Calculated properties

compound  symmetry  case  method  remark  result  experimental value
D019 Fe3Sn  -  -  r2SCAN  -  stiffness coefficient c11 176 GPa; stiffness coefficient c12 75.8 GPa; stiffness coefficient c13 72.5 GPa; stiffness coefficient c33 253 GPa; stiffness coefficient c44 42.3 GPa  -
ScPt2Al3  P6/mmm  on the lattice of YPt2Al3  r2SCAN  -  electronic DOS in a window of about ±0.2 eV centered on the Fermi energy 0.426 states/eV per atom; ħω_p (directional average) 4.941 eV; ħω_p,ab 4.599 eV; c-axis unscreened plasma energy 5.563 eV; ρ × λ (directional average) 13.90 10⁻¹⁶ Ω m²; basal-plane ρλ 13.78 10⁻¹⁶ Ω m²  -
Fe5Al4Si  P4/mmm  -  BLYP  -  net spin moment 0.2 μ_B/atom  -
Mn3TiO8  R-3m  -  r²SCAN+U+rVV10  -  energy per unit area required to peel a layer from the bulk 21.4 meV Å⁻²; E_exfol/atom 52 meV/atom; E_exf (lower-energy stacking) 21.7 meV Å⁻²; monolayer E_vac − E_VBM 8.79 eV  -
SbAs  R3m  -  r²SCAN+rVV10  -  principal component of the electric field gradient at the antimony site -9.37 ×10²¹ V/m²; EFG asymmetry parameter η at the Sb site 0.00; magnitude of CQ(Sb) 123 MHz; highest Sb NQR frequency 36.9 MHz; principal component of the electric field gradient at the arsenic site -3.31 ×10²¹ V/m²; EFG asymmetry parameter η at the As site 0.00  -
Ba2CaAlGe2  Ibam  -  r2SCAN  -  Ge 4p PDOS per atom integrated over occupied states 3.9; Ge 4p-band center vs. EF (occupied states) -2.18 eV  -
KNiFe(PO4)2  P2_1/c  -  r²SCAN+U  -  m(Ni) -1.72 Bohr magnetons; m(Fe) 3.93 Bohr magnetons  -
Ca8Ir2Cu  Cm  -  r2SCAN  -  compression modulus 31 GPa  -
Ba3ThSe7  Imm2  -  HSE06  -  electronic contribution to the dielectric constant 5.68; index of refraction 2.38; optical anisotropy Δn 0.064; sub-bandgap reflectance 0.167; clamped-ion polarisability 50.4 Å³ per formula unit  -
CaAgZn  C2/m  (31-2) surface  r2SCAN  -  work function 3.3 eV  -
Pb0.636Mg0.364S  Fm-3m  random solid solution  r²SCAN+rVV10  -  mixing energy 72.3 meV/atom; regular solution parameter Ω 0.625 eV per shared site; density 6.14 g/cc; excess volume over the linear Vegard interpolation between end members 2.5 %  -
La3YCr4O16  P-4  -  r²SCAN+U  -  shear modulus 48 GPa; Young's modulus E 130 GPa  -
Zr18.18Al18.18O63.64 glass  -  interstitial B atom, averaged over sites  r2SCAN  the same calculation in HSE06 failed its lab check; a learned potential made the glass  (3+/2+) triple donor level above the valence band 3.11 eV; (2+/1+) double donor level above the valence band 2.88 eV; (3+/1+) transition level above the valence band 3.00 eV  -
CsK2Ag3C6  C2/m  -  r²SCAN+rVV10  -  direction-averaged hole mass mh (harmonic mean) 0.991 m0  -
ZrTiN2O  C2/m  -  HSE06  -  volume per atom 12 Å³/atom  -
211 MAX phase V2AlC  -  -  B3LYP  -  length of lattice vector a 2.914 Å; unit-cell edge length c 12.999 Å  a = 2.91, c = 13.14 Å (powder, XRD)
film of BP(100) (F-43m) on AgScO2(01-12) (R-3m)  -  -  r²SCAN+rVV10  -  smallest cross-interface atomic separation 1.38 Å; interface dipole Δ 1.62 eV  -
Ca3CoIn3Sn2  P-62m  -  r2SCAN  -  calculated E_gap with SO coupling 0.00 eV  -
Sr4AsBiO  I4mm  -  SevenNet-l3i5 (machine-learned potential)  -  formation energy -1.6 eV per atom  -
YCuGa2Al  I-4m2  -  r2SCAN  -  avg. Bader vol. (Y) 16.2 Å³; avg. Bader vol. (Cu) 16.6 Å³; avg. Bader vol. (Ga) 22.7 Å³; avg. Bader vol. (Al) 9.6 Å³  -
Y3C2Sb  P6_3/mmc  -  r2SCAN  -  unscreened free-carrier plasma energy ħω_p 4.11 eV; smallest principal Drude plasma energy ħω_p 0.98 eV; lowest plasmon excitation energy 13.89 eV; opaque-surface solar absorptance α_sol 52 %; daylight transmittance of a 10 nm film 38 %; bandwidth of hyperbolic dispersion 0.23 eV  -
ZrHf2W  P4/mmm  -  PET-OMat-S (machine-learned potential)  -  Hill-averaged shear modulus GH 29.09 GPa; Hill-averaged Young's modulus 79.63 GPa; c11 160.6 GPa; c12 85.71 GPa; c13 79.98 GPa; c33 114.0 GPa  -
RbPBr3  P-1  -  r²SCAN+rVV10  -  energy above hull (E_hull) 60 meV/atom; cohesive energy of the solid 2.72 eV per atom; density 3.53 g/cc  -
NiAs-type TiSb  P63/mmc  (10-12) surface, ending in Sb over 2 Ti  r2SCAN  -  mean tensile surface stress (τ11 + τ22)/2 1.0 N/m  -
HfSnMoO6  P4_2nm  -  HSE06  -  electronic contribution to the dielectric constant 4.77; index of refraction 2.18; optical anisotropy Δn 0.115; sub-bandgap reflectance 0.138; clamped-ion polarisability 14.5 Å³ per formula unit  -
Zr2Ta3NbN2  P4mm  -1.6% equibiaxial strain in (001)  HSE06  -  calculated band-gap energy 0.0 eV  -
Mn2CoSi  I4/mmm  -  PBEsol  doubtful  Hill-averaged shear modulus GH 116.2 GPa; Hill-averaged Young's modulus 298.2 GPa; c11 414.3 GPa; c12 102.5 GPa; c13 179.1 GPa; c33 313.7 GPa  -
alpha-quartz GeO2  -  Y on the Ge site  HSE06  Y_Ge can rearrange into a lower defect; the host may rearrange around Y_Ge(+1); another spin is within 0.1 eV  net magnetic moment of the defect with charge +1 2 Bohr magnetons  -
WFeCo  Imma  -  r2SCAN  -  mean imaginary part of the interband dielectric function from 800 to 2500 nm 54  -
Mg3Zr2  R-3m  -  r2SCAN  -  imaginary part of the interband dielectric function at 0.5 eV 108; imaginary part of the interband dielectric function at 0.75 eV 97; imaginary part of the interband dielectric function at 1 eV 67; imaginary part of the interband dielectric function at 1.25 eV 52; imaginary part of the interband dielectric function at 1.5 eV 37; imaginary part of the interband dielectric function at 2 eV 21  -
Cd2TeSe  I-42d  -  r²SCAN+rVV10  -  Cd 4d PDOS per atom integrated over occupied states 10; VBM-referenced center of mass of the occupied Cd 4d partial DOS -8.13 eV; Te 5s PDOS per atom integrated over occupied states 1.9; VBM-referenced center of mass of the occupied Te 5s partial DOS -10.63 eV; Te 5p PDOS per atom integrated over occupied states 5.1; VBM-referenced center of mass of the occupied Te 5p partial DOS -1.80 eV  -
Ge4RuP4  P1  -  HSE06  -  calculated band-gap energy 1.9 eV  -